Computed values

With DFT-r2SCAN, we obtain for Na2CaO2 (space group C2/c) a net magnetic moment μ of 0.0 μB per atom.
With DFT-r2SCAN, we obtain for Co2SnSe4 (space group P-42m) a net magnetic moment μ of 0.0 μB per atom.
With DFT-r2SCAN, we obtain for Ti2NH2 (space group P-3m1) a crystallographic density D_x of 4.63 g/cm³, an atomisation energy per atom of 4.90 eV/atom and a DOS at the Fermi level of 0.39 per eV per atom.
Calculations on Mg2Si (space group Fm-3m) (-2.25% biaxial strain in the (001) plane) with DFT-PBEsol (remark: without LO-TO splitting) yield a top zone-centre optical mode of 300 cm^-1. As measured, unstrained Mg2Si (Fm-3m) has a highest zone-centre phonon of 267 cm⁻¹ (at 300 K).
With DFT-r2SCAN, we obtain for LiZnSbO4 (space group Imma) a net magnetic moment μ of 0.0 μB per atom.
Calculations on Ba3Ag2O5 (space group Immm) with DFT-r2SCAN yield a first-step weight loss due to O2 release of 1.1 %.
With PET-OMAD-S+D3(BJ) (machine-learned potential), we obtain for CdZnS2 (space group P-4m2) a minimum optical phonon frequency ω_min at the Γ point (imaginary modes negative) of 65.51 cm^-1.
Calculations on SrCd2In (space group I4/mcm) with DFT-r2SCAN yield an E_f of -0.2 eV/atom.
With DFT-r2SCAN, we obtain for PbMoO4 (space group I4_1/amd) an electron Fröhlich coupling constant α of 4.76, an E_b of the large electron polaron of 168.7 meV, a Fröhlich coupling constant for holes of 3.64, a hole Fröhlich polaron binding energy E_pol of 127.1 meV, a high-frequency dielectric constant ε_∞ used in the polaron model of 4.13 and a total (electronic + ionic) dielectric constant used for polaron modeling of 23.8.
Calculations on RuIrPtCu (space group P3m1) with DFT-r2SCAN yield an atomic volume of 14 Å^3/atom.
Calculations on LuCo3Ge2 (space group P6/mmm) with DFT-r2SCAN yield a net magnetic moment μ of 0.0 μB per atom.
With DFT-PBE, we obtain for ErPt2Si (space group R-3m) a crystallographic density D_x of 13.93 g/cm³, a decomposition energy ΔE_d (compound minus competing phases) of 150 meV per atom and a DOS at the Fermi level of 0.40 per eV per atom.
With DFT-r2SCAN, we obtain for LiCu2TaS4 (space group P-42m) (temperature: 300) a r2SCAN-BTE phonon thermal conductivity at 300 K, maximised over all directions of 6.63 W m⁻¹ K⁻¹, a Tr(κ_L)/3 of the isotopically pure material at 300 K (BTE, r2SCAN functional) of 5.09 W m⁻¹ K⁻¹, a relative weight of four-phonon processes in the scattering of heat-conducting phonons at 300 K (r2SCAN Boltzmann transport) of 12 % and a phonon mean-free-path at a normalised accumulated thermal conductivity of 0.5 at 300 K (Peierls–Boltzmann equation, r²SCAN) of 73.4 nm.
With DFT-r2SCAN, we obtain for InGa2AsTe3 (space group Cm) a theoretical minimum direct energy gap of 1.00 eV.
Calculations on AlBP2 (space group P-4m2) (-2.25% biaxial strain in the (110) plane) with DFT-PBEsol yield a minimum optical phonon frequency ω_min at the Γ point (imaginary modes negative) of 170.0 cm^-1.
Calculations on SrMn2H6 (space group P6/mmm) with DFT-r2SCAN yield a maximum local magnetic moment of 2.94 μ_B, a magnetization of 0.00 T, a Fermi-level spin polarization magnitude of 0.0 % and an energy advantage of parallel spin alignment over the best alternative arrangement of -8 meV per magnetic atom.
With DFT-r2SCAN, we obtain for NpZrC2 (space group P4/nmm) a crystallographic density D_x of 10.06 g/cm³, an atomisation energy per atom of 6.89 eV/atom and a DOS at the Fermi level of 0.462 per eV per atom.
With DFT-PBEsol, we obtain for Pb2ZnSe2Te (space group I4/mmm) (cell parameters taken from Pb2SnSe2Te) an average DOS within approximately ±0.2 eV of the Fermi level of 0.254 states/eV per atom.
With r²SCAN+rVV10, we obtain for Sr2GaSnN (space group P2_1/m) a net magnetic moment μ of 0.0 μB per atom.
With HSE (33% exact exchange) with Kumagai-Oba correction, we obtain for ZnTe, doped with 10^17.9 cm⁻³ P, grown at 750 °C with anion share 0.55 an acceptor ionization energy of 0.0447 eV.
Calculations on CaLaIn2 (space group I4/mmm) with DFT-r2SCAN yield a crystallographic density D_x of 5.74 g/cm³, an atomisation energy per atom of 3.32 eV/atom and a DOS at the Fermi level of 0.372 per eV per atom.
With optB86b-vdW, we obtain for Ta2TeSe3 (space group R3m) (remark: the magnetic order is undecided) a maximum local magnetic moment of 0.12 μ_B, a magnetization of 0.03 T, a Fermi-level spin polarization magnitude of 0.0 % and an energy advantage of parallel spin alignment over the best alternative arrangement of 0.0 meV per magnetic atom.
Calculations on K8Li6Be6GeF30 (space group Pm-3) with r²SCAN+rVV10 yield a static dielectric constant ε_0 of 4.
Calculations on InS (space group I4/mcm) (uniaxial strain ∥ [110]: -2.25%, transverse dimensions constant) with DFT (LDA) yield a theoretical band gap of 0.0 eV. In experiments on unstrained InS (Pnnm), the band gap is 1.9 eV (single crystal, 300 K, optical measurements).